Q: What does r2SCAN give for rhombohedral Ag6SiF12 (R-3, rhombohedral)?
A: The net magnetic moment μ is 0.11 μB per atom.

Q: What does PBEsol give for CsRb2Ir3O6 (Cm)?
A: The lowest ω_opt(Γ) (< 0 if imaginary) is 75.60 1/cm.

Task: estimate the r2SCAN result for hexagonal Hf4C2BiSe (P-6m2, hexagonal).
Answer: density of states at the Fermi level with spin-orbit coupling 0.29 per eV per atom

Q: What does r2SCAN give for Bi5Nb2O12 (C2/m)?
A: The Vzz(Nb) is -6.58 ×10²¹ V/m², the EFG asymmetry parameter η at the Nb site is 0.42, the modulus of the niobium nuclear quadrupole coupling e²Qq/h is 50.9 MHz and the highest nuclear quadrupole resonance frequency of niobium is 8.36 MHz.

Task: estimate the r²SCAN+rVV10 result for SrSnSb (Cmcm).
Answer: ρλ figure of merit along the worst transport axis 33.5 ×10⁻¹⁶ Ω m²

Q: What does HSE06 give for h-MnInO3 (P63cm, hexagonal)?
A: The maximum absolute local magnetic moment on Mn (atomic-sphere integration) is 3.27 μB.
In experiments on it, the ordered moment is 3.25 μB (for Mn, at 1.5 K, by neutron diffraction, on a powder).

Q: What does r2SCAN give for monoclinic CsB7O10(OH)2 (C2/c, monoclinic)?
A: The formation energy from the elements is -2.39 eV atom⁻¹.

Q: What does r2SCAN give for orthorhombic Y6Ru5Ga (Immm, orthorhombic)?
A: The width of the hyperbolic frequency range is 0.00 eV and the average interband contribution to Im(ε) in the 800–2500 nm range is 46.

Q: What does r2SCAN give for orthorhombic La2PdZn3 (Fmmm, orthorhombic)?
A: The cell volume per atom is 22.6 Å³ per atom.

Q: What does an optimally tuned hybrid with spin-orbit coupling give for Ba5In4Te4S7 (Imm2) (on the r2SCAN+rVV10 structure)?
A: The calculated Eg is 2.50 eV.
Experiment gives it a band gap of 2.13 eV (optical absorption edge).

Task: estimate the r2SCAN result for tetragonal SrCuSF (P4/nmm, tetragonal).
Answer: electron effective mass in the ab plane 0.34 m0 and electron mass parallel to the c-axis 0.48 m0

Q: What does r²SCAN + spin-orbit coupling give for n-type carriers in monoclinic LuBiO3 (C2/c, monoclinic)?
A: The max. power factor/τ (Seebeck magnitude ≥ 100 μV/K, T = 300 K) is 3.7 ×10¹⁰ W/(m K² s) and the max. power factor/τ (Seebeck magnitude ≥ 100 μV/K, T = 600 K) is 15 ×10¹⁰ W/(m K² s).

Task: estimate the r2SCAN result for tetragonal Ca7Sb3N2 (I4/mmm, tetragonal).
Answer: frequency of the lowest Γ-point optical mode 57 1/cm and frequency of the highest optical mode at q = 0 neglecting LO–TO splitting 368 1/cm

Task: estimate the r2SCAN result for orthorhombic CrCoP(100) (Pnma, orthorhombic) (Cr termination above Co).
Answer: average surface formation energy 1.96 J/m2 and isotropic part of the mean tensile surface stress -0.4 N/m

Q: What does r²SCAN+rVV10 give for triclinic C12H23PSe (P-1, triclinic)?
A: The conduction-band effective mass 7° off the bc-plane normal is 0.82 m0, the electron effective mass along a direction 10° from [01−1] is 5.6 m0 and the electron effective mass along a direction 15° from [011] is 9.8 m0.

Task: estimate the r2SCAN result for tetragonal TiAl3(101) (I4/mmm, tetragonal) (half a plane of Al termination above Al, Al, Ti, Al, Al, Al and Ti).
Answer: outward relaxation of surface Al atoms relative to the slab center 0.07 Å

Task: estimate the r²SCAN+rVV10 result for monoclinic IrPtBi4 (P2/m, monoclinic).
Answer: real part of the dielectric constant at a wavelength of 633 nm -6.1 and ε2 at 633 nm 21

Q: What does MS0 give for PdTeSe (P3m1)?
A: The electronic density of states near the Fermi level (within about 0.2 eV) is 0.400 states/eV per atom and the ⟨vF⟩ is 6.205 10⁵ m/s.

Q: What does r²SCAN+rVV10 give for the LaTe (100)/rhombohedral LaAlO3 (11-20) interface (remark: this method failed a lab check: work of separation)?
A: The work of separation W_sep is 1.08 J/m2.

Q: What does r2SCAN give for trigonal KPbIrH6 (P3m1, trigonal)?
A: The lowest ω_opt(Γ) (< 0 if imaginary) is 59.42 1/cm, the mean electronic dielectric constant ε∞ is 4.934, the n_avg (long-wavelength limit, mean over directions) is 2.221 and the birefringence (ne − no) is -0.493.

Task: estimate the LDA result for tetragonal AgCuAl2S4 (I-42m, tetragonal).
Answer: cell volume per atom 18.8 Å³ per atom

Task: estimate the r2SCAN result for rhombohedral BiInSe2 (R3m, rhombohedral).
Answer: slope of the VB edge energy vs. temperature at room temperature in a fixed cell -0.07 meV/K, ZPR_v at fixed lattice constants 8 meV and phonon-induced shift of the valence band top at room temperature in a fixed cell -12 meV

Task: estimate the PET-OMAD-S (machine-learned potential) result for orthorhombic Sc4AsTe3 (Cmmm, orthorhombic).
Answer: formation energy from the elements -1.30 eV atom⁻¹

Task: estimate the r²SCAN + spin-orbit coupling result for orthorhombic NaPaOS2 (Cmcm, orthorhombic).
Answer: electronic band gap at the r2SCAN+SOC level 1.17 eV